Calculated properties

Calculations on Nb1 Ru1 Ta2 (Fm-3m, No. 225) with DFT-r2SCAN yield a computed energy gap of 0.00 eV.
With DFT-HSE06, we obtain for Br1 O1 Sb1 (P21/m, No. 11) a computed energy gap of 2.36 eV.
Calculations on ordered Sc0.5Al0.5N (P3m1, No. 156) (start: r²SCAN) with GW (G0W0 from r2SCAN) yield a computed energy gap of 4.45 eV.
With DFT-HSE06, we obtain for Br3 Y1 (P63/mmc, No. 194) a computed energy gap of 4.35 eV.
Calculations on Be3 N4 W1 (Pmn21, No. 31) with DD-r2SCANH with spin-orbit coupling yield a computed energy gap of 4.52 eV.
With DFT-r2SCAN, we obtain for N1 O2 Pa1 Ra1 (P4/mbm, No. 127) a computed energy gap of 2.06 eV.
Calculations on YPaO4 (I41/amd) with DFT-HSE06 yield a computed energy gap of 4.49 eV.
Calculations on Ge2 Pd1 Se4 (P2/m, No. 10) with DFT-HSE06 yield a computed energy gap of 1.31 eV.
Calculations on Be1 Mg1 Te2 (I-42d, No. 122) with an optimally tuned hybrid with spin-orbit coupling yield a computed energy gap of 3.17 eV.
Calculations on wurtzite InAs (P63mc) with PBE0 yield a computed energy gap of 1.07 eV. When InAs (wurtzite, P63mc) is measured, the band gap is 0.48 eV (nanostructure, 10 K, polarized photocurrent spectroscopy).
With DFT (LDA), we obtain for rock-salt CsF a computed energy gap of 5.39 eV. Experiment gives it a band gap of 9.8 eV (NaCl structure).
Calculations on Ag1 Li1 O8 S2 (P21/c, No. 14) with DFT-HSE06 yield a computed energy gap of 2.02 eV.
Calculations on RbInO2 (R-3m) with DFT-HSE06 yield a computed energy gap of 3.69 eV.
With DFT-HSE06, we obtain for H1 Na1 S1 (P21/m, No. 11) a computed energy gap of 4.49 eV.
Calculations on O4 Sn1 Ti1 (I-4m2, No. 119) with DFT-HSE06 yield a computed energy gap of 3.97 eV.
Calculations on Br6 Sn1 Tl2 (Fm-3m, No. 225) with DFT-HSE06 yield a computed energy gap of 2.06 eV.